DFT results

DFT (r2SCAN) run on Mg2NiIr3Ge4 [P-4m2] (remark: metallic, and in good metals electrons carry most of the heat) finished: Pugh's ductility index (B/G) = 4.16, longitudinal sound velocity v_L = 4.44 km s⁻¹, transverse elastic wave velocity v_t = 1.90 km s⁻¹, mean sound velocity v_m = 2.14 km s⁻¹, T_Debye = 251 K, lower limit of lattice thermal conductivity = 0.71 W/(m K)
r2SCANh run on Na3Ag2AuS3 [Fddd, #70] finished: magnetic moment = 0.00 μB/atom
r2SCAN+rVV10 run on CrRhTe4 [P2/m] finished: mean Bader atomic volume of chromium = 12.1 Å³, mean Bader atomic volume of rhodium = 17.6 Å³, mean Bader atomic volume of tellurium = 30.1 Å³
r2SCAN+rVV10 with HSE06 band edges run on Bi2WO4(TeO3)2 [C2/c], Pb on Bi's site (remark: further charges may be stable) finished: free-to-bound emission linewidth at room temperature (electron capture in charge state 0) = 0.53 eV
PBEsol+DMFT run on LaFe3O4 [Pm-3n, #223], in the unit cell of LaAg3O4 finished: max. long-lived d moment (PM state) = 3.688 μ_B, maximum equal-time d-shell moment = 3.739 μ_B
DFT (r2SCAN) run on Lu2AuZn [Fm-3m, #225] finished: ΔE_f = -0.65 eV atom⁻¹
CHGNet 0.3.0 (machine-learned potential) run on Zn5SeTe4 [Cm], +3% uniaxial strain along [001], other dimensions held finished: ΔE vs. the undeformed cell = 5.212 meV/atom, stress along the uniaxial loading direction (positive for tension) = 1.857 GPa
DFT (r2SCAN) run on TiVTc2 [Fm-3m, #225], (311) face finished: work function Φ = 3.81 eV
DFT (r2SCAN) run on HfCoIrIn [F-43m, #216] finished: magnetic moment = 0.00 μB/atom
DFT (r2SCAN) run on CaCu5-type YNi5, (10-11) face, terminated by YNi2 over Ni finished: work function Φ = 3.70 eV
rVV10 run on POFCl2 [P21/c, #14] finished: V/N = 20.9 Å^3/atom
hybrid DFT (HSE06) run on NaHoSe2 [R-3m, #166] (remark: 4f levels left out) finished: computed minimum vertical gap between the valence and conduction bands = 3.71 eV
r2SCAN+D3(BJ) run on tin sesquiselenide (Sn2Se3) [R-3m, #166], freestanding sheet, 3 monolayers finished: mean nearest-neighbour distance = 2.773 angstrom, thickness excluding van der Waals radii = 25.55 angstrom, average interlayer distance d = 9.473 angstrom
DFT (r2SCAN) run on Fe14CoAl [R3m, #160] finished: crystallographic density D_x = 7.66 g cm⁻³, ΔE vs. competing phases = 10 meV/atom, E_coh = 4.68 eV atom⁻¹, electronic density of states at the Fermi level N(E_F) = 0.48 per eV per atom
MACE-MPA-0 (machine-learned potential) run on Ti7Ge4 [R-3m, #166] finished: ΔE_f = -0.54 eV atom⁻¹
r2SCAN+rVV10 run on lead(II) oxide (PbO) [Pnma, #62], T = 300 K finished: median speed of the phonons responsible for heat conduction along the hardest heat-flow direction = 0.90 km s⁻¹, median phonon lifetime (heat-carrying modes, minimum-κ direction) = 31 ps
DFT (r2SCAN) run on Ti(SO4)(OH)2 [Pnma, #62] finished: V/N = 11.0 Å^3/atom
DFT (r2SCAN) run on Zr3C2N [P-3m1] finished: plasma energy ħω_p along a = 5.6 eV, c-axis plasma frequency = 4.1 eV
DFT (r2SCAN) run on TiVFe4 [F-43m, #216] finished: Ti 3d partial density of states at the Fermi level per eV per Ti atom = 1.43, V 3d partial density of states at the Fermi level per eV per V atom = 1.65, Fe 3d partial density of states at the Fermi level per eV per Fe atom = 0.77
DFT (r2SCAN) run on Ti8Se3 [C2/m, #12] finished: volume dependence of the magnetic moment, ∂ln m/∂ln V = 5.95, B = 124 GPa
HSEsol run on 1:2 ordered perovskite barium magnesium niobate finished: ΔE_f = -3.13 eV atom⁻¹
r2SCAN+rVV10 and r2SCAN run on RbLiSe [P4/nmm, #129] finished: Froehlich coupling parameter of the electron polaron = 1.68, E_b (electron polaron) = 44 meV, effective mass of the electron polaron = 0.39 mₑ, valence-band Fröhlich constant = 3.69, polaron binding energy E_p (holes) = 98 meV, polaron mass for holes = 3.5 mₑ
DFT (r2SCAN) run on CoPd2PtSe6 [R-3, #148] finished: electronic DOS in a window of about ±0.4 eV centered on the Fermi energy = 0.520 states/eV per atom, Voigt–Reuss–Hill shear modulus = 27.90 GPa, Young's modulus (Voigt–Reuss–Hill average) = 74.19 GPa, elastic stiffness coefficient c11 = 135.9 GPa, elastic stiffness coefficient c12 = 62.82 GPa, elastic stiffness coefficient c13 = 52.58 GPa
DFT (r2SCAN) run on 3R beta-CuCNS finished: V/N = 16.9 Å^3/atom [measured: CuCNS (Pbca): volume 16.53 Å³/atom (diffraction)]
hybrid DFT (HSE06) run on RbKSr2Bi2 [P4mm, #99] finished: conduction-band effective mass = 0.17 mₑ
r2SCAN+rVV10 run on triclinic (NH4)2Mo4O13 finished: stiffness coefficient c24 = 2.2 GPa, stiffness coefficient c25 = 2.2 GPa, stiffness coefficient c26 = -15.0 GPa, stiffness coefficient c34 = -3.8 GPa, stiffness coefficient c35 = 0.9 GPa, stiffness coefficient c36 = -1.8 GPa
PET-OMAD-S (machine-learned potential) run on SrAlGe [P-6m2, #187] finished: V/N = 24.7 Å^3/atom
DFT (r2SCAN) run on Hf3Mn2Fe [P4/mmm, #123] finished: DOS(E_F) (with SOC) = 0.76 per eV per atom, cohesive energy with SOC = 4.91 eV atom⁻¹
DFT (r2SCAN) run on V2Te3 [P-1, #2] finished: stiffness coefficient c44 = 30.2 GPa, stiffness coefficient c55 = 26.4 GPa, stiffness coefficient c66 = 37.9 GPa, stiffness coefficient c15 = 6.4 GPa, stiffness coefficient c16 = -6.2 GPa
DFT (r2SCAN) run on Am8Sb3O8 [C2/m, #12] finished: mean Bader atomic volume of americium = 20.2 Å³, mean Bader atomic volume of antimony = 38.1 Å³, mean Bader atomic volume of oxygen = 13.6 Å³
hybrid DFT (HSE06) run on wolframite-type MgMoO4 [P2/c], O vacancy, site 4g at 0.28 0.39 0.06 (remark: further charges may be stable) finished: charge-state transition level (+2/+1) referenced to the VBM = 2.79 eV, charge-state transition level (+2/+1) under the CBM = 1.16 eV, charge-state transition level (+1/0) referenced to the VBM = 3.72 eV, charge-state transition level (+1/0) under the CBM = 0.22 eV
r2SCAN with HSE06 band edges run on wurtzite-derived Mg2PN3, C_N defect, site 4a: 0 0.39 0.12 finished: number of unpaired electrons in the +1 charge state = 0.00, number of unpaired electrons in the 0 charge state = 1, number of unpaired electrons in the -1 charge state = 0.00